DFT results

Gd2Co7-type Ni₇Y₂
functional: r²SCAN + SOC
spin magnetisation: 0.16 T
measured: saturation moment per atom = 0.06244 μB (3-layer polytype, polycrystal, 5 K, magnetisation to 9 T)